β-strontium bromide (Fm-3m, cubic) / hybrid DFT (HSE06) / calculated band gap Eg: 5.32 eV
pyrite-type rhodium diselenide / HSE03 / calculated band gap Eg: 0.00 eV [measured: RhSe2 (IrSe2 structure, Pnma): optical gap = 0.6 eV (polycrystal, n-type)]
OsSnW (F-43m, cubic) / DFT (r2SCAN) / calculated band gap Eg: 0.00 eV
LiNbS2 (R3m, rhombohedral) / hybrid DFT (HSE06) / calculated band gap Eg: 1.22 eV
chalcopyrite CuBSe2 (I-42d) / DFT (r2SCAN) / calculated band gap Eg: 1.71 eV
antifluorite sodium sulfide, at 8 GPa / DFT-PBEsol / calculated band gap Eg: 3.08 eV
Al2CdTe4 (P-3m1, trigonal) / rev-vdW-DF2 / calculated band gap Eg: 0.21 eV
antimony oxysulfide (P-1, triclinic) / hybrid DFT (HSE06) / calculated band gap Eg: 0.89 eV
Ga3Ti (P4/mmm, tetragonal), on the lattice of TiAl3 / DFT-PBE / calculated band gap Eg: 0.00 eV [measured: unstrained Ga3Ti (tetragonal, I4/mmm): band gap = 0 eV (a metal, no gap)]
Li4N6Si2Sr3 (C2/m, monoclinic) / evGW0 / calculated band gap Eg: 3.99 eV
H2CdO2 (P-3m1), -1% biaxial strain in the (0001) plane / HSE06@PBE / calculated band gap Eg: 3.32 eV [measured: H2CdO2 (P-3m1): band gap = 4.45 eV (nanostructure, 40 nm, optical absorption)]
AsKTe2 (R-3m, rhombohedral) / hybrid DFT (HSE06) / calculated band gap Eg: 1.27 eV